DFT results

[r2SCAN] Fe₂IrSi [P4mm]: mean atoms-in-molecules (AIM) basin volume for Fe = 10.5 Å^3, mean atoms-in-molecules (AIM) basin volume for Ir = 17.8 Å^3, mean atoms-in-molecules (AIM) basin volume for Si = 9.6 Å^3
[r2SCAN+SOC] LiCu₃MnSe₄ [P4̄3m]: spin-only magnetisation = 0.19 T
[r2SCAN] YRhAl₄ [Cmcm]: mean atoms-in-molecules (AIM) basin volume for Y = 16.1 Å^3, mean atoms-in-molecules (AIM) basin volume for Rh = 33.4 Å^3, mean atoms-in-molecules (AIM) basin volume for Al = 14.6 Å^3
[HSE06] Li₂CeTmSe₄ [P2/m] (remark: 4f levels left out): calculated E_g^dir = 2.41 eV
[r2SCAN] Ca4CuAgN2 [Amm2]: C44 = 31.1 GPa, C55 = 29.2 GPa, C66 = 32.2 GPa
[HSE06] β-calcium orthosilicate: calculated E_g^dir = 6.65 eV
[r2SCAN] Mn(dca)2 (MnC₄N₆) [P4₂/mnm]: vibrational free energy at 50 K = 118 meV atom⁻¹, vibrational free energy at 100 K = 115 meV atom⁻¹, vibrational free energy at 200 K = 104 meV atom⁻¹, vibrational free energy at 298 K = 86 meV atom⁻¹, vibrational free energy at 600 K = 0.0 meV atom⁻¹, vibrational free energy at 1000 K = -162 meV atom⁻¹
[r2SCAN] CaNi2Sn2 [C2/m], 119Sn Mössbauer spectrum: isomeric shift of Sn referred to CaSnO₃ or SnO₂ = 1.85 mm/s, tin quadrupole splitting Δ = -1.56 mm/s, V_zz at the Sn nucleus = 17.9 ×10²¹ V/m², η_Q(Sn) = 0.56
[r2SCAN+rVV10] Ba₂CdO₂Br₂ [C2/m]: density of states effective mass for electrons = 0.42 m0, effective density of states in the conduction band at 300 K = 6.9e+18 cm⁻³, E_CB2 − E_CB1 = 1.33 eV, effective mass of a hole (m*_h) = 5.1 m0, DOS effective mass m*_DOS (holes) = 12 m0, VB effective density of states at 300 K = 1.1e+21 cm⁻³
[MACE-MPA-0 (machine-learned potential)] indium monoarsenide (InAs) [P6₃/mmc]: elastic stiffness c44 = 16.85 GPa, ν_H = 0.371, polycrystalline longitudinal sound velocity = 3.501 km/s, aggregate shear-wave velocity V_S = 1.585 km/s, θ_D^el = 184.3 K [measured: InAs (F-43m): Poisson's ratio = 0.3, longitudinal speed of sound = 4.35 km/s, transverse speed of sound = 2.35 km/s; InAs (sphalerite, F-43m): Debye temperature = 249 K]
[r2SCAN] SrSnV₂O₈ [C2/c]: V–O nearest-neighbor distance = 1.65 angstrom, Sn–O nearest-neighbor distance = 2.02 angstrom, Sr–O nearest-neighbor distance = 2.59 angstrom
[r2SCAN] ordered FeGa₁.₅Al₂.₅ [P4/nmm]: net magnetization = 0.00 μ_B/atom
[r2SCAN] O'3-sodium nickel dioxide: B_0 = 132 GPa [measured: bulk modulus = 119.6 GPa (monoclinic Jahn-Teller distorted layered, 290 K, high-pressure neutron powder diffraction)]
[r2SCAN] Ag₂InGaS₄ [I4̄]: shear modulus = 17 GPa, tensile modulus = 48 GPa
[PET-OMAD-S (machine-learned potential)] Nb₂CSi [P6₃/mmc], (112̄0) surface, film thickness 4.8 Å: surface formation energy = 2.53 J/m^2
[PET-OMat-S (machine-learned potential)] MnGa₂ [P4/mmm]: atomic volume = 16.1 Å³ per atom
[r2SCAN+rVV10] NbGa₃(101)/LaOF(101) interface: shortest film–substrate distance = 1.96 angstrom, interface dipole = 1.55 eV
[r2SCAN+rVV10] Rb8As2Te [Immm]: atomic volume = 40.1 Å³ per atom
[r2SCAN] SrRhPF [P4/nmm]: bare conduction-electron plasma energy E_p = 3.46 eV, lowest principal unscreened plasma frequency = 0.11 eV, energy of the lowest plasmon mode = 13.93 eV, opaque-surface solar absorptance α_sol = 63 %, T_vis of a 10 nm film = 48 %, width of the hyperbolic frequency range = 0.51 eV
[r2SCAN] YCu [Cmcm]: optical reflectivity R at 450 nm = 44 %, optical reflectivity R at 550 nm = 57 %, optical reflectivity R at 633 nm = 63 %, optical reflectivity R at 650 nm = 64 %
[r2SCAN] Pa₂H₅ [Ibam]: L* (CIELAB colour) = 74, a* = 6, color parameter b* = 15, metric chroma C*_ab = 17
[r2SCAN] Ti₂AlC [R3m]: optical reflectivity R at 450 nm = 43 %, optical reflectivity R at 550 nm = 44 %, optical reflectivity R at 633 nm = 45 %, optical reflectivity R at 650 nm = 44 %
[r2SCAN] Ca₄Au₃Si [Pmm2]: Au–Si nearest-neighbor distance = 2.69 angstrom, NN Au–Au separation = 2.85 angstrom, Ca–Au nearest-neighbor distance = 3.03 angstrom, Ca–Si nearest-neighbor distance = 3.07 angstrom
[Meep, on r2SCAN] ZrCrAs2 [P63mc]: wire grid polarizer contrast ratio at 365 nm = 32.0 dB, transmission of the wire grid at 365 nm = 65 %